Calculated properties

Formula; Symmetry; Case; measured; Theory; Result
PrVGe3; P63/mmc; -; -; r2SCAN meta-GGA; "stiffness coefficient c11 200 GPa; stiffness coefficient c12 64.9 GPa; stiffness coefficient c13 42.6 GPa; stiffness coefficient c33 149 GPa; stiffness coefficient c44 63.7 GPa"
1T-MoS2; P-3m1; -; -; r2SCAN+rVV10; "ratio of absorption cross-section to particle volume for a small sphere suspended in water at wavelengths of 400 to 700 nm 18 μm²/μm³; ratio of absorption cross-section to particle volume for a small sphere suspended in water at wavelengths of 700 to 1350 nm 6.8 μm²/μm³"
MnCu4S4; I-42m, no. 121; -; -; r2SCAN meta-GGA; calculated E_gap 0.00 eV
Sn4Ni3; C2/m, no. 12; (1 0 0)-oriented surface, terminated by a half-occupied layer of Sn, with Sn and Ni beneath; -; r2SCAN meta-GGA; electron work function 4.55 eV
CdTe; Pnma, no. 62; -; CdTe (F-43m): volume = 34.01 Å³/atom (diffraction); DFT-LDA; V/N 31.1 Å³ per atom
RhSc2Sb; Fm-3m, no. 225; -; -; r2SCAN meta-GGA; formation enthalpy -0.77 eV/atom
C10H10ClFN2OS; P-1, no. 2; -; -; r2SCAN + spin-orbit coupling; "SOC-induced valence-band spin splitting 0.00 meV; linear spin-splitting coefficient for holes 0.00 eV Å; spin-orbit-induced spin splitting in the conduction band 0.00 meV; conduction-band spin-splitting constant α 0.00 eV Å"
Na6O5PCl; F-43m, no. 216; -; -; r2SCAN meta-GGA; calculated minimum direct energy gap 3.10 eV
AuCa2; C2/m, no. 12; -; -; r2SCAN meta-GGA; "ħω_p 3.76 eV; r.m.s. Fermi speed 4.89 ×10⁵ m/s; electrical resistivity times electron MFP 18.8 ×10⁻¹⁶ Ω m²; lowest plasma frequency ω_p 3.17 eV; largest principal value of ω_p 4.49 eV; resistivity × MFP along the best axis 14.1 ×10⁻¹⁶ Ω m²"
AlCuNiTa; F-43m, no. 216; -; -; r2SCAN meta-GGA; "interband contribution to ε_2 at 3 eV 13; interband contribution to ε_2 at 5 eV 11"
La6US12; R-3; -; -; r2SCAN+rVV10; valence-band separation E_v1 − E_v2 0.01 eV
Rb3Na2UF9; P-3m1; -; -; r2SCAN+U; "U–F nearest-neighbor distance 2.18 Å; Na–F nearest-neighbor distance 2.20 Å; Rb–F nearest-neighbor distance 2.69 Å"